## Fe4N (γ', Pm-3m, Z = 1, near its stability limit)
Lab-measured results
cell volume V: 54.48 Å³

## MnAs (hexagonal NiAs-type, P63/mmc, 4 atoms per cell, 300 K, powder XRD)
Lab-measured results
cell volume V: 68.44 Å³

## EuPb (P4/mmm, 2 atoms per cell, diffraction)
Lab-measured results
cell volume V: 62.61 Å³

## C2H2O2N3 (P21/c, 72 atoms per cell, 294 K, diffraction)
Lab-measured results
cell volume V: 733.7 Å³

## CoO (Fm-3m, Z = 4, diffraction)
Lab-measured results
cell volume V: 77.2 Å³

## TlClO4 (F-43m, Z = 4, diffraction)
Lab-measured results
cell volume V: 440.7 Å³

## Ta5Si3 (hexagonal, P63/mcm, Z = 2, stabilized by carbon, nitrogen and boron)
Lab-measured results
cell volume V: 251.3 Å³

## NaBH8C4O4 (C2/c, 72 atoms per cell, 113 K, diffraction)
Lab-measured results
cell volume V: 648.5 Å³

## FeNb3S6 (edgarite, P6322, Z = 2)
Lab-measured results
cell volume V: 351.6 Å³

## ReB2 (P63/mmc, 6 atoms per cell, powder, 300 K, X-ray diffraction)
Lab-measured results
cell volume V: 54.41 Å³

## Sr3Rh4Pb13 (Pm-3n, 40 atoms per cell, diffraction)
Lab-measured results
cell volume V: 1016 Å³

## CsPH2O3 (P21/c, Z = 8, 150 K, diffraction)
Lab-measured results
cell volume V: 900.9 Å³

## C3H5O5N7 (P21, 40 atoms per cell, 90 K, diffraction)
Lab-measured results
cell volume V: 389.6 Å³

## MnAl2O4 (spinel, Fd-3m, Z = 8)
Lab-measured results
cell volume V: 567 Å³

## Ba2TiO4 (P21/c, 28 atoms per cell, diffraction)
Lab-measured results
cell volume V: 493.1 Å³

## C2S3N2 (Pnma, 28 atoms per cell, diffraction)
Lab-measured results
cell volume V: 542.4 Å³

## AgInTe2 (chalcopyrite, I-42d, Z = 4, powder X-ray diffraction)
Lab-measured results
cell volume V: 527.5 Å³

## MnH2O2 (P-3m1, 5 atoms per cell, 300 K, diffraction)
Lab-measured results
cell volume V: 40.98 Å³

## Cs2Hg6S7 (tetragonal, P42nm, Z = 2)
Lab-measured results
cell volume V: 810.3 Å³

## LiBr (fcc, Fm-3m, Z = 4, 0 K, extrapolated from room temperature to static limit, zero-point motion removed)
Lab-measured results
cell volume V: 159.2 Å³

## Mg3BO3F3 (P63/m, 20 atoms per cell, diffraction)
Lab-measured results
cell volume V: 208.2 Å³

## C5H4N2O (P-1, 48 atoms per cell, 293 K, diffraction)
Lab-measured results
cell volume V: 492.4 Å³

## Nb (Im-3m, 2 atoms per cell, diffraction)
Lab-measured results
cell volume V: 35.95 Å³

## SnPt (P63/mmc, 4 atoms per cell, diffraction)
Lab-measured results
cell volume V: 79.14 Å³